We ran r2SCAN shifted to the HSE06 gap on AgVO5Se (Pbcm, no. 57) and found that its calculated absorption onset energy minus bandgap is 0.06 eV, its lowest photon energy with direct absorption coefficient α_dir ≥ 10 μm⁻¹ is 2.98 eV, its absorption coefficient at 589 nm from direct transitions is 4.0 per μm and its ideal solar cell efficiency η (thickness L = 0.5 μm, direct absorption) is 23.9 %. When Pt2TlSe3 (P-3m1, no. 164) (at 600 K) is calculated with r²SCAN, the lattice thermal conductivity is 1.3 W m-1 K-1, the isotopically pure lattice thermal conductivity is 1.3 W m-1 K-1, the lattice thermal conductivity κ_L for 100 nm grains is 1.0 W m-1 K-1, the lattice component of thermal diffusivity is 0.78 mm²/s, the constant-volume volumetric heat capacity ρc_v is 1.69 MJ/(m³ K) and the heat-capacity-weighted anharmonic phonon linewidth as a percentage of frequency is 3.3. We ran DFT-LDA on AgCoTi6 (I4/mmm, no. 139) (remark: doubtful: it includes the strain energy of another functional's geometry) and found that its heat of formation is -0.05 eV per atom. When the (010) face of IrBa3O6 (C2/m, no. 12) (9.0 Å film) is calculated with HSE (remark: not the ground state), the maximum local spin moment is 1.469 μ_B. When CaIrPtSi2 (I-4m2) is calculated with r²SCAN, the heat of formation is -0.98 eV per atom. When AgMg3Ba4 (P4/mmm, no. 123) is calculated with r²SCAN, the unscreened plasma frequency is 3.71 eV, the Fermi velocity v_F (rms) is 4.70 ×10⁵ m/s, the interconnect figure of merit ρλ is 17.8 ×10⁻¹⁶ Ω m², the minimum plasma energy ħω_p is 3.58 eV, the largest principal plasma frequency is 3.77 eV and the electrical resistivity times electron mean free path (ρ·λ) for transport along the best axis is 16.6 ×10⁻¹⁶ Ω m². We ran r²SCAN on VCeKO5 (C2/c, no. 15) and found that its electric field gradient V_zz at K is 2.52 ×10²¹ V/m², its quadrupole asymmetry parameter for potassium is 0.94, its K quadrupolar coupling constant C_Q (absolute value) is 3.68 MHz, its highest pure quadrupole resonance frequency of potassium is 2.09 MHz, its electric field gradient V_zz at Ce is -17.7 ×10²¹ V/m² and its quadrupole asymmetry parameter for cerium is 0.64. We ran r2SCAN+rVV10 on tin zinc germanium oxide glass (Sn0.48Zn0.37Ge0.15O1.63) (remark: a learned potential made the glass) and found that its Cahill-Watson-Pohl minimum thermal conductivity at room temperature is 0.97 W m-1 K-1, its κ_min (Cahill-Pohl, high-T limit) is 1.1 W m-1 K-1, its longitudinal elastic wave speed is 5.12 km/s and its S-wave velocity is 2.63 km/s. We ran r²SCAN on PtMnGe (P-6m2, no. 187) and found that its magnetic moment is 1.31 μB per atom. Measurements on PtMnGe (P-62c) find a saturation moment per atom of 1.1 μB (powder, 1.8 K, SQUID magnetometry). We ran HSE on Li2PbO3 (lithium metaplumbate) (C2/c, no. 15) and found that its calculated VBM–CBM gap is 2.99 eV. When Nb2Sr4O9 (C2/c, no. 15) is calculated with r²SCAN, the band gap E_g neglecting spin-orbit coupling (r2SCAN) is 3.51 eV. When C10H10LiNO3 (C2, no. 5) is calculated with r2SCAN+rVV10, the electron effective mass along the b axis is 1.4 m_e. When Fr2ZnGe (Cmcm) is calculated with r²SCAN, the hull distance is 0.0 meV per atom, the ρ_calc is 5.94 g/cm³ and the DFT+SOC formation energy is -0.141 eV per atom. When Fe2RbI8 (C2/m, no. 12) is calculated with r2SCAN+U+rVV10, the maximum sphere-projected spin moment is 3.76 μ_B. We ran r²SCAN on Pt4Ir2Rh3 (C2/m, no. 12) and found that its ε″ (interband, 3 eV) is 14 and its ε″ (interband, 5 eV) is 4.2. When NiIr5S8 (F-43m) is calculated with r²SCAN, the unscreened plasma frequency is 2.91 eV, the Fermi velocity v_F (rms) is 3.22 ×10⁵ m/s and the interconnect figure of merit ρλ is 19.7 ×10⁻¹⁶ Ω m².